| Element | Electron affinity (eV) |
|---|---|
| Gd | 0.21 |